Simulation summary

* B3 OZn: GGA-PBEsol Poisson's ratio (Hill) 0.377, vL (polycrystal) 5.867 km s⁻¹, transverse wave speed cT in a polycrystalline solid 2.608 km s⁻¹, Debye temperature from elastic constants 384.4 K; vs experiment: OZn (P63mc): transverse speed of sound = 2.945 km/s (300 K); OZn (wurtzite, P63mc): Debye temperature = 400 K (300 K); OZn (zincite, P63mc): Poisson's ratio = 0.357, longitudinal speed of sound = 6.4 km/s
* rutile GeO2, biaxially strained by -0.75% in the (001) plane: HSE06@PBE calculated lowest direct bandgap 3.490 eV; vs experiment: unstrained GeO2 (rutile, P42/mnm): band gap = 4.68 eV (10 K, optical absorption)